Computed values

CuAu-ordered copper aluminum disulfide
functional: DFT-HSE06
calculated band gap: 2.8 eV
expt.: CuAlS2 (I-42d): band gap = 3.35 eV

barium selenate [I41/a, tetragonal]
functional: DFT-HSE06
calculated band gap: 6.0 eV

gold(III) chloride [P21/c, monoclinic], -1.5% uniaxial strain along [100]
functional: rev-vdW-DF2
calculated band gap: 1.0 eV

C22H14O [P-1, triclinic]
functional: DFT-HSE06
calculated band gap: 3.2 eV